SnSe2 [R-3m]
functional: r²SCAN+rVV10
highest lattice vibrational frequency: 261 cm^-1
maximum ω_LO(Γ): 260 cm^-1
⟨ω_ph⟩: 137 cm^-1
Θ_D from the first moment of the phonon DOS: 264 K
largest frequency gap in the phonon band structure: 0 cm^-1
zero-point energy: 25.6 meV per atom
measured: SnSe2 (1T, CdI2-type, P-3m1): Debye temperature 180 K (powder, calorimetric, low-temperature heat capacity)

rhombohedral K4PbF6 [R-3c]
functional: r²SCAN
dω_max/dP: 9.7 cm-1/GPa
γ_i of the highest-frequency mode: 0.67
minimum mode Grüneisen parameter for frequencies at or above 50 cm-1: 0.4
K_0: 25 GPa

NaBa2AgH6 [Fm-3m]
functional: r²SCAN
distance to the convex hull: 48 meV per atom
crystal binding energy relative to isolated atoms: 2.60 eV atom⁻¹
calculated density: 4.66 g/cm3

C14H15ClN2O2S [P-1]
functional: r²SCAN+rVV10
electric field gradient V_zz at S: 21.0 ×10²¹ V/m²
quadrupole asymmetry parameter for sulfur: 0.55
abs(C_Q) for S: 35.2 MHz
highest NQR transition frequency for S: 18.5 MHz
electric field gradient V_zz at Cl: 34.7 ×10²¹ V/m²
quadrupole asymmetry parameter for chlorine: 0.10

tetragonal BaCa2NP [P4/mmm]
functional: PET-OMAD-S (machine-learned potential)
ΔH_f: -0.88 eV atom⁻¹

triclinic C12H10Cl2HgN4 [P-1]
functional: r²SCAN+rVV10
VB1–VB2 splitting: 0.01 eV

tetragonal VWSn (101) [I4/mmm], 12.5 Å thick film
functional: AM05
remark: doubtful: it includes the strain energy of another functional's geometry
surface energy per unit area: 2.34 J/m2

cubic Hg3BeTe4 [P-43m]
functional: r²SCAN + spin-orbit coupling
remark: The undoped crystal's own electrons and holes change the coefficient by 10 μV/K or more up to 10¹⁹ per cm³ at 600 K and up to 10¹⁹ at 900 K, and the second set's often at heavier doping and lower temperature too. Those values, of which some even have their sign reversed, hang on the gap, and on giving electrons and holes the same relaxation time. r2SCAN usually makes a gap too narrow. HSE06 gives these bands a gap of 0.63 eV
intrinsic electrical conductivity divided by the relaxation time at 300 K: 0.0055 ×10¹⁸ per Ω m s
intrinsic electrical conductivity divided by the relaxation time at 600 K: 0.20 ×10¹⁸ per Ω m s
intrinsic electrical conductivity divided by the relaxation time at 900 K: 0.78 ×10¹⁸ per Ω m s

MgBe4O5 [R3m]
functional: HSE06
calculated bandgap energy: 6.20 eV

AcBrClF [R3m]
functional: r²SCAN+rVV10
square root of the c-axis mean-square displacement (MSD) of F at 298 K: 0.207 angstrom
rms displacement of F perpendicular to c at 298 K: 0.096 angstrom

ScZrGa [I4mm]
functional: r²SCAN
real dielectric function ε_1(633 nm): -2.6
Im(ε) at 633 nm: 20

tetragonal ordered Mg0.25Hg0.25Cd0.5Se [I-42m], temperature: 300
functional: PBEsol
c-axis lattice thermal conductivity at 300 K (BTE, PBEsol): 1.76 W/mK